Calculated properties

1. tetragonal Ba2YTaO6: HSE06 hybrid DFT theoretical band gap 5.08 eV; vs observed: Ba2YTaO6 (Fm-3m): band gap 4.6 eV (powder, diffuse reflectance)
2. triclinic CuCoV4O12 [P1]: HSE06 hybrid DFT theoretical band gap 2.71 eV
3. monoclinic C6HCl2N3O6 [C2], external pressure of 1.5 GPa: CAM-B3LYP theoretical band gap 6.52 eV
4. monoclinic NiTlTe [C2/m]: HSE06 hybrid DFT theoretical band gap 0.00 eV
5. rhombohedral Y2MgRhO6 [R3]: r2SCAN meta-GGA theoretical band gap 0.16 eV
6. hexagonal Sc4ZrTiO2 [P-6m2], m/n superlattice, m = 1, n = 1: PBEsol+DMFT theoretical band gap 0.00 eV
7. MoTiSi3C5 [P3m1]: HISS theoretical band gap 0.00 eV
8. monoclinic BaCoCr2O8 [C2/m]: HSE06 hybrid DFT theoretical band gap 2.55 eV
9. hexagonal ScMnGe(10-10) surface [P-62m], 5.6 Å thick: HSE06 hybrid DFT theoretical band gap 0.00 eV
10. trigonal BaSrCd2O2S2 [P3m1]: r2SCAN meta-GGA theoretical band gap 2.44 eV
11. monoclinic Rb3Pr2PmS6 [C2/m]: HSE06 hybrid DFT (remark: 4f levels left out) theoretical band gap 3.13 eV
12. Sr2V3O9 [Cc]: HSE06 hybrid DFT theoretical band gap 3.11 eV
13. Zr3S2Te2Se2 [P1], P1 order with 53% unlike pairs: HSE06+D3(BJ) theoretical band gap 0.65 eV
14. rhombohedral CoCrO3 [R3c]: HSE06 hybrid DFT theoretical band gap 2.87 eV
15. BaSi4O9 [C2]: evGW@r²SCAN theoretical band gap 7.77 eV
16. cubic Sr3CdO4 [Pm-3m]: r²SCANh theoretical band gap 1.85 eV